According to r2SCAN+rVV10, ordered Sn$_{0.5}$Ge$_{0.5}$O$_2$ in P2/c has a V/N of 10.4 Å³/atom.
According to r2SCAN+rVV10, AgKClF in P6$_3$mc has a V/N of 22.3 Å³/atom.
According to PET-OMAD-S (machine-learned potential), the strontium calcium gold antimonide SrCaAuSb in F$\bar{4}$3m (uniaxially strained by -0.75% along [100]) has a V/N of 27.1 Å³/atom.
According to PET-OMat-S (machine-learned potential), ordered Cd$_{0.25}$Hg$_{0.25}$Zn$_{0.5}$Te in Cm (+1% (001) biaxial strain) has a V/N of 33.3 Å³/atom.
At the r2SCAN level, the silver gold gallium selenide AgAuGa$_2$Se$_4$ in I$\bar{4}$ shows a V/N of 24.7 Å³/atom.
At the HSE06 level, Ga$_2$BN$_2$P in Imm2 shows a V/N of 11.6 Å³/atom.
According to HSE06, the lutetium lithium fluoride LuLi$_5$F$_8$ in I$\bar{4}$m2 has a V/N of 9.9 Å³/atom.
According to r2SCAN+rVV10, C$_5$H$_9$NO$_3$S in P2$_1$2$_1$2$_1$ has a V/N of 8.9 Å³/atom. Experimentally, it has a volume of 9.76 Å³/atom (298 K, diffraction).
At the GFN1-xTB (tight binding) level, SnGeSi in P3m1 shows a V/N of 26.0 Å³/atom.
At the r2SCAN level, HfAs2 in P4/nmm shows a V/N of 18.9 Å³/atom.
According to TM, Hf4GaPC2 in P-6m2 has a V/N of 15.4 Å³/atom.
According to ADP (force field), intermetallic TaCu in R$\bar{3}$m (remark: doubtful: it relaxed to a cell whose proportions differ from the given one's by over 8%) has a V/N of 16.0 Å³/atom.
At the PET-MAD-S 1.6 (machine-learned potential) level, the yttrium zinc nitride Y$_3$ZnN in Pm$\bar{3}$m shows a V/N of 21.7 Å³/atom.
According to r2SCAN, GeTa$_2$O$_6$ in C2/c has a V/N of 12.6 Å³/atom.
According to r2SCAN+rVV10, PdSn4P2 in P2/m has a V/N of 24.9 Å³/atom.
According to r2SCAN+rVV10, the copper zinc gallium sulfide CuZn$_2$GaS$_4$ in I$\bar{4}$2m has a V/N of 18.9 Å³/atom. In experiments on it, the volume is 19.03 Å³/atom (299 K, diffraction).